{"formula": "hexagonal K2Ca2Si2O7", "sg": "P63/mmc, No. 194", "xc": "HSE06", "calculated band gap [eV]": 4.4}
{"formula": "tetragonal Hf2Si2TeSe", "sg": "P4mm, No. 99", "xc": "r²SCAN", "calculated band gap [eV]": 0.0}
{"formula": "tetragonal LiCa2AlSe4", "sg": "I-4, No. 82", "xc": "r²SCAN", "calculated band gap [eV]": 3.4}
{"formula": "tetragonal TlCuSe", "sg": "P4/nmm, No. 129", "xc": "HSE06", "calculated band gap [eV]": 0.4, "expt.": "TlCuSe (P4/nmm): band gap = 0.56 eV (polycrystal, doped, Arrhenius fit of Hall carrier density)"}
{"formula": "fergusonite LuNbO4", "sg": "C2/c", "xc": "HSE06", "calculated band gap [eV]": 5.3}
{"formula": "CuAlCr4S8", "sg": "F-43m", "xc": "HSE06", "calculated band gap [eV]": 2.1}
{"formula": "monoclinic K2MnU2Se6", "sg": "C2/m, No. 12", "xc": "HSE06", "calculated band gap [eV]": 1.9}
{"formula": "orthorhombic Gd2TiO5", "xc": "HSE06", "calculated band gap [eV]": 5.1}
{"formula": "tetragonal Zn2GaSbN4", "sg": "I-4, No. 82", "xc": "r2SCAN+rVV10", "calculated band gap [eV]": 0.9}
{"formula": "Ac3Al2TiO9", "sg": "C2/m", "xc": "HSE06", "calculated band gap [eV]": 2.2}
{"formula": "monoclinic MgCo4O8", "sg": "C2/m, No. 12", "xc": "r2SCAN+U", "calculated band gap [eV]": 1.4}
{"formula": "rhombohedral LiTiPb2O6", "sg": "R3, No. 146", "xc": "HSE06", "calculated band gap [eV]": 0.0}
{"formula": "orthorhombic C2H6Se2", "sg": "Fdd2, No. 43", "xc": "r2SCAN+rVV10", "calculated band gap [eV]": 2.3}
{"formula": "tetragonal La2InO2", "sg": "I4/mmm, No. 139", "case": "+1.6% biaxial strain in the (001) plane", "xc": "r2SCAN+SOC", "calculated band gap [eV]": 0.0}
{"formula": "orthorhombic NaHgAs", "sg": "Fddd, No. 70", "xc": "r2SCAN+rVV10", "calculated band gap [eV]": 1.0}
{"formula": "Ca2GaSbP", "sg": "P21/m", "xc": "HSE06", "calculated band gap [eV]": 0.0}